DFT results

## ZrPd (Cmcm)
GGA-PBEsol results
net magnetic moment: 0.00 μB/atom

## AgBi$_{2}$Cs$_{4}$Rb (R$\bar{3}$m, rhombohedral)
the RPA on the volume (on PBEsol's orbitals) results
volume by the RPA: 46.26 Å³ per atom

## KMgSb (P4/nmm)
GGA-PBEsol results
shear modulus (Hill average): 15.29 GPa
Young's modulus (Hill average): 37.93 GPa
elastic constant C11: 56.10 GPa
elastic constant C12: 7.73 GPa
elastic constant C13: 14.14 GPa
elastic constant C33: 36.96 GPa

## Ti3TlN (Pm-3m)
GGA-PBE results
volume: 14.9 Å³/atom

## MgS$_{3}$Sr$_{2}$ (P$\bar{3}$m1, trigonal)
r2SCAN+rVV10 results
net magnetic moment: 0.00 μB/atom

## PdV$_{2}$ (Fmmm, orthorhombic)
r²SCAN results
density: 8.39 g/cm³
energy above competing phases: 42 meV/atom
cohesive energy: 4.64 eV/atom
states at Fermi level: 0.97 per eV per atom

## KLiO$_{6}$P$_{2}$ (P2$_{1}$/c, monoclinic)
r2SCAN+rVV10 results
static dielectric constant: 5.8

## CsKSn$_{2}$ (C2/c, monoclinic), temperature: 300
Boltzmann equation in PET-MAD, on a structure that the potential relaxed and DFT didn't results
mean lattice thermal conductivity at 300 K by the Boltzmann equation in a learned potential: 0.23 W/(m K)
lattice thermal conductivity in its best direction at 300 K by the Boltzmann equation in a learned potential: 0.25 W/(m K)
lattice thermal conductivity in its worst direction at 300 K by the Boltzmann equation in a learned potential: 0.21 W/(m K)
ratio of the best direction's lattice thermal conductivity to the worst's at 300 K by the Boltzmann equation in a learned potential: 1.16
mean lattice thermal conductivity with one isotope of each element at 300 K by the Boltzmann equation in a learned potential: 0.23 W/(m K)
mean width of the phonons, as a share of their frequency, at 300 K by the Boltzmann equation in a learned potential: 5.7 %

## La2MoN4 (P21)
r2SCAN+rVV10 results
density: 6.03 g/cm³
energy above competing phases: 116 meV/atom

## double perovskite CrMoO$_{6}$Sr$_{2}$ (Fm$\bar{3}$m, cubic)
r²SCAN results
density: 5.83 g/cm³
energy above competing phases: -13 meV/atom
cohesive energy: 5.75 eV/atom
states at Fermi level: 0.21 per eV per atom

## Te$_{4}$V$_{3}$ (C2/m, monoclinic), no spin
r2SCAN+rVV10 results
calculated band gap: 0.00 eV

## Li3Mg2Co3O8 (R-3m)
r2SCAN+rVV10 results
highest vibration at Γ, without the longitudinal shift: 637 cm⁻¹
frequency of the strongest infrared line: 522 cm⁻¹
share of the strongest infrared line in the strength of all: 32 %
strength of the strongest infrared line: 2882 km/mol per formula unit
strength per volume of all the infrared lines: 69.21 km/mol per Å³

## dilithium molybdate (C2/c, monoclinic)
r²SCAN results
calculated band gap: 3.51 eV

## Rb2ZnTiO4 (I-4)
r²SCAN results
density: 4.21 g/cm³
energy above competing phases: 8 meV/atom
cohesive energy: 4.74 eV/atom

## L12 Pt$_{3}$Sc (Pm$\bar{3}$m, cubic)
GGA-PBEsol results
volume: 15.4 Å³/atom
expt.: volume = 15.45 Å³/atom (diffraction)

## WVC2 (Pmm2)
vdW-DF-C09 results
lowest optical phonon at the zone centre (negative if imaginary): 212.0 cm⁻¹

## InCr2FeO4Cl4, sheet
r2SCAN+rVV10 results
remark: not the ground state
net magnetic moment: 0.92 μB/atom

## dititanium nitride (P6$_{3}$mc, hexagonal)
r²SCAN results
largest atomic moment: 0.28 μB
magnetisation: 0.22 T
size of the spin polarisation at Fermi level: 36 %
lead of parallel spins over the best other order: 5 meV per magnetic atom

## RbZr3C2O2 (R-3m), wavelength: 633, thickness: 10
PBEsol, for the best-conducting or the mean polarisation results
energy of the lowest plasmon for the best-conducting or the mean polarisation: 1.24 eV
photon energy at which transitions between bands give an ε2 of 1 for the best-conducting or the mean polarisation: 1.24 eV

## GaHfS3 (P3m1)
r2SCAN+rVV10 results
density: 5.15 g/cm³
energy above competing phases: 3 meV/atom
cohesive energy: 5.18 eV/atom

## CdHgTe$_{3}$Zn (Imm2, orthorhombic), -1.5% biaxial strain in the (001) plane
GLLB-SC results
hole mass (harmonic mean over directions): 0.108 m_e

## AgInTe$_{4}$Zn$_{2}$ (Pmn2$_{1}$, orthorhombic)
DD-r2SCANH with spin-orbit coupling results
calculated band gap: 1.53 eV

## ErMgF5 (Immm)
r²SCAN results
density: 6.03 g/cm³
energy above competing phases: 55 meV/atom

## Ca$_{2}$Cl$_{6}$Sn (P$\bar{3}$1m, trigonal)
HSE results
calculated least direct gap: 4.47 eV